Q: What does DFT (r2SCAN) give for SrEu(CN2)I2 in Cm?
A: The calculated minimum direct band gap is 1.32 eV and the calculated band gap in the presence of spin-orbit coupling is 1.04 eV.

In experiments on V4O7 (P-1), the band gap is 0.15 eV.
Q: What does r²SCANh give for V4O7 in P-1?
A: The calculated minimum direct band gap is 1.07 eV, the density ρ is 4.75 g/cm³ and the formation energy with respect to competing phases is -2 meV/atom.

Task: estimate the hybrid DFT (HSE06) result for Sr3SnS4 in Cmmm.
Answer: calculated minimum direct band gap 2.71 eV

Task: estimate the hybrid DFT (HSE06) result for AlTaO4 in C2/m.
Answer: calculated minimum direct band gap 6.11 eV and calculated band gap in the presence of spin-orbit coupling 5.78 eV

Q: What does hybrid DFT (HSE06) give for Li4NiPdO6 in C2?
A: The calculated minimum direct band gap is 3.00 eV and the calculated band gap in the presence of spin-orbit coupling is 2.71 eV.

Task: estimate the hybrid DFT (HSE06) result for Cu2FeAlO4 in P-3m1.
Answer: calculated minimum direct band gap 1.88 eV

Q: What does DFT (r2SCAN) give for BaTa8O14 in Pbam?
A: The calculated minimum direct band gap is 0.50 eV and the calculated band gap in the presence of spin-orbit coupling is 0.43 eV.

Task: estimate the hybrid DFT (HSE06) result for Li2Al2SiO6 in C222.
Answer: calculated minimum direct band gap 6.45 eV

Task: estimate the hybrid DFT (HSE06) result for Li5Mn3Fe2O10 in P-1.
Answer: calculated minimum direct band gap 2.92 eV

Q: What does r²SCAN+rVV10 give for Rb2Pu2TiSe6 in C2/m?
A: The calculated minimum direct band gap is 0.31 eV and the calculated band gap in the presence of spin-orbit coupling is 0.00 eV.

Task: estimate the HSE06+D3 result for Ge2TeI2 in R-3m.
Answer: calculated minimum direct band gap 1.52 eV, calculated band gap in the presence of spin-orbit coupling 1.29 eV, density ρ 5.76 g/cm³ and formation energy with respect to competing phases 27 meV/atom

Task: estimate the r²SCAN+rVV10 result for TaOBr2Cl in C2/m.
Answer: calculated minimum direct band gap 2.72 eV and calculated band gap in the presence of spin-orbit coupling 2.58 eV

When BaMoO4 (I41/a) is measured, the band gap is 4.43 eV (Urbach fit of absorption edge).
Task: estimate the DFT (r2SCAN) result for scheelite-type BaMoO4.
Answer: calculated minimum direct band gap 4.51 eV

Task: estimate the hybrid DFT (HSE06) result for CoSO4 in Cmcm.
Answer: calculated minimum direct band gap 4.86 eV

Task: estimate the hybrid DFT (HSE06) result for AlBO3 in Pnma.
Answer: calculated minimum direct band gap 7.69 eV and calculated band gap in the presence of spin-orbit coupling 7.61 eV

Task: estimate the hybrid DFT (HSE06) result for Lu3ScO6 in R-3.
Answer: calculated minimum direct band gap 5.95 eV, calculated band gap in the presence of spin-orbit coupling 5.92 eV and calculated min. direct gap (incl. SOC) 5.92 eV

Q: What does r²SCANh give for cubic HfW2O8?
A: The calculated minimum direct band gap is 5.36 eV, the density ρ is 5.84 g/cm³ and the formation energy with respect to competing phases is 39 meV/atom.

Task: estimate the hybrid DFT (HSE06) result for ScAl3N4 in Pmn21.
Answer: calculated minimum direct band gap 5.06 eV, density ρ 3.36 g/cm³ and formation energy with respect to competing phases 111 meV/atom

Task: estimate the hybrid DFT (HSE06) result for AcBeAlO4 in I-4.
Answer: calculated minimum direct band gap 5.71 eV, calculated band gap in the presence of spin-orbit coupling 5.54 eV and calculated min. direct gap (incl. SOC) 5.54 eV

Task: estimate the hybrid DFT (HSE06) result for Li3La2PuSe6 in C2/m.
Answer: calculated minimum direct band gap 2.45 eV

Q: What does hybrid DFT (HSE06) give for GdI3 in R-3?
A: The calculated minimum direct band gap is 3.92 eV and the calculated band gap in the presence of spin-orbit coupling is 3.17 eV.

Task: estimate the hybrid DFT (HSE06) result for Cs6AuI2Br3 in C2/m.
Answer: calculated minimum direct band gap 4.08 eV, calculated band gap in the presence of spin-orbit coupling 3.93 eV and calculated min. direct gap (incl. SOC) 4.02 eV

Task: estimate the hybrid DFT (HSE06) result for Gd2PuO6 in Immm.
Answer: calculated minimum direct band gap 1.56 eV

Experimentally, Sn3N4 (Fd-3m) has a band gap of 1.55 eV (γ, spinel).
Task: estimate the hybrid DFT (HSE06) result for spinel Sn3N4 (on the r2SCAN structure).
Answer: calculated minimum direct band gap 1.64 eV